Computed values

Crystal, Space group, System, experimental value, Theory, Result
CuInTe2, R3m, -, "CuInTe2 (I-42d): standard entropy = 180.8 J/(mol K) (298 K, integrated from measured Cp, low-temperature calorimetry)", PET-OMAD-S (machine-learned potential), entropy at 298.15 K 177.24 J/(mol K)
ordered ScSn0.5Si0.5Se3, P-1, -, -, "PET-MAD, harmonic, at constant volume, on a structure that the potential relaxed and DFT didn't", "constant-volume heat capacity CV at 298 K (MLIP, harmonic approximation) 116.5 J/(mol K)"
Ti8AlSn2 intermetallic, C2/m, -, -, DFT (r2SCAN), convex hull distance ΔE_hull 64 meV atom⁻¹; crystal binding energy relative to isolated atoms 4.61 eV per atom; total density of states (TDOS) at EF 0.70 per eV per atom; bare Sommerfeld coefficient 18.3 mJ/(mol K²); ρ_calc 5.47 g/cm³; E_form (SOC) -0.280 eV per atom
niobium silicide (Nb2Si), I4/mcm, -, -, PBEsol+DMFT, Sommerfeld parameter γ 4.899 mJ/(mol K²)
barium yttrium palladium oxide (BaY2PdO5), P4/mbm, -, volume = 13.78 Å³/atom (diffraction), DFT (r2SCAN), equilibrium volume at 300 K 14.06 Å³ per atom; mass density at 300 K 6.58 g/cm³; static-lattice bulk modulus 146 GPa; volumetric elastic modulus at 0 K 142 GPa; volumetric elastic modulus at 300 K 139 GPa; heat capacity at constant pressure (T = 300 K) 191.7 J/(mol K)
strontium bismuth phosphide (Sr3BiP), Pnma, -, -, r2SCAN+rVV10, vibrational entropy at 50 K 44.5 J/(mol K); vibrational entropy at 100 K 100.0 J/(mol K); vibrational entropy at 200 K 174.5 J/(mol K); vibrational entropy at 298 K 221.5 J/(mol K); vibrational entropy at 600 K 307.0 J/(mol K); vibrational entropy at 1000 K 370.5 J/(mol K)
ScW4Mo5 intermetallic, P4/mmm, -, -, DFT (r2SCAN), convex hull distance ΔE_hull 42 meV atom⁻¹; crystal binding energy relative to isolated atoms 6.37 eV per atom; total density of states (TDOS) at EF 0.51 per eV per atom; bare Sommerfeld coefficient 12.1 mJ/(mol K²); ρ_calc 12.91 g/cm³; E_form (SOC) 0.045 eV per atom
Ta12O29, C2/m, -, -, DFT (r2SCAN), molar heat capacity at constant volume at 50 K 119 J/(mol K); molar heat capacity at constant volume at 100 K 336 J/(mol K); molar heat capacity at constant volume at 200 K 627 J/(mol K); molar heat capacity at constant volume at 298 K 775 J/(mol K); molar heat capacity at constant volume at 600 K 939 J/(mol K); molar heat capacity at constant volume at 1000 K 992 J/(mol K)
MnCuZn2 intermetallic, Fm-3m, -, -, DFT (r2SCAN), convex hull distance ΔE_hull 28 meV atom⁻¹; crystal binding energy relative to isolated atoms 2.61 eV per atom; total density of states (TDOS) at EF 0.34 per eV per atom; bare Sommerfeld coefficient 3.16 mJ/(mol K²); ρ_calc 7.81 g/cm³
MgCuZn intermetallic, P-4m2, -, -, DFT (r2SCAN), convex hull distance ΔE_hull 25 meV atom⁻¹; crystal binding energy relative to isolated atoms 2.54 eV per atom; total density of states (TDOS) at EF 0.24 per eV per atom; bare Sommerfeld coefficient 1.71 mJ/(mol K²); ρ_calc 5.69 g/cm³
vanadium selenide (VSe2), P6_3/mmc, in the unit cell of VS2, -, PBEsol+DMFT, Sommerfeld parameter γ 12.522 mJ/(mol K²)
rubidium gadolinium copper phosphide (RbGdCu2P2), P-3m1, -, -, DFT (r2SCAN), convex hull distance ΔE_hull 0.0 meV atom⁻¹; crystal binding energy relative to isolated atoms 4.05 eV per atom; total density of states (TDOS) at EF 0.12 per eV per atom; bare Sommerfeld coefficient 1.68 mJ/(mol K²); ρ_calc 5.64 g/cm³